crystal & space group & case & functional & volume [Å3/atom] & measured \\
\hline
Cu$_2$CeLaGe$_2$ & P$\bar{3}$m1 & - & DFT-r2SCAN & 21.6 & - \\
Mg5Ni6Ga & Immm & - & DFT-r2SCAN & 13.4 & - \\
GaCu$_2$BS$_4$ & I$\bar{4}$ & - & r²SCAN+rVV10 & 16.1 & - \\
HgSnCd$_2$S$_2$Te$_2$ & Cm & - & BEEF-vdW & 33.5 & - \\
AlBrI$_2$ & P$\bar{1}$ & at 8 GPa & HSE06+D3 & 27.0 & - \\
PtNb$_2$Te$_6$ & C2/m & - & optB86b-vdW & 26.3 & - \\
Pb$_4$Se$_5$S & C2/m & - & DFT-PBEsol & 27.9 & - \\
HfTe$_2$ & P$\bar{3}$m1 & - & optB88-vdW & 31.7 & - \\
Ag2CdHfS2Te2 & Fmm2 & - & DFT-HSE06 & 29.1 & - \\
LiTi3S6 & P-3m1 & - & r²SCAN+rVV10 & 17.8 & - \\
Ta$_5$C$_3$P$_2$ & R$\bar{3}$m & - & DFT-PBEsol & 12.7 & - \\
AuAg$_8$F$_6$ & P$\bar{3}$ & - & DFT-r2SCAN & 15.5 & - \\
ZrNi3Si2 & C2/m & - & DFT-HSE06 & 12.9 & - \\
RhBa$_4$O & Cmcm & - & DFT-r2SCAN & 38.5 & - \\
Mg2HgCdS4 & P-42m & - & DFT-r2SCAN & 24.0 & - \\
Cu3Au-type Cu$_3$Pd & - & - & DFT-r2SCAN & 12.4 & volume = 12.56 Å³/atom (diffraction) \\